Compound, Symmetry, Case, Method, V/N [Å³ per atom], experimental value
C3HBN, "P-3m1, no. 164", -, r²SCAN+rVV10, 8, -
CaAu2Al, R-3m, -, r²SCAN, 22, -
B2 PdIn, -, under biaxial strain of +3% in the (111) plane, GGA-PBEsol, 18, -
Ga4NP2Sb, "P3m1, no. 156", -, mBEEF, 20, -
Na6Mg3Si4Se12, "P2, no. 3", -, r²SCAN+rVV10, 23, -
H2Zn2O3, "P-3m1, no. 164", -, BEEF-vdW, 10, -
W4Se5S3, Cm, +0.75% uniaxial strain along [010], rev-vdW-DF2, 20, -
ScRh8, "I4/mmm, no. 139", -, r²SCAN, 14, -
MnPt3Ga, C2/c, -, r²SCAN, 15, -
C13H13NO6, "P-1, no. 2", -, r²SCAN+rVV10, 9, -
Cs2Ce2PaS6, "C2/m, no. 12", -, r²SCAN+rVV10, 34, -
Sc8As3PSe3, "R-3m, no. 166", -, r²SCAN, 21, -
magnesium tungstate, "C2/m, no. 12", -, r²SCAN+U, 13, MgWO4 (P2/c): volume = 11.00 Å³/atom (diffraction)
La3Ni2Rh6Pt, "R-3m, no. 166", -, r²SCAN, 18, -
PtIrSe4, "P2/m, no. 10", -, r²SCAN+rVV10, 20, -
Hf6ZrTi2, "P6/mmm, no. 191", -, r²SCAN, 21, -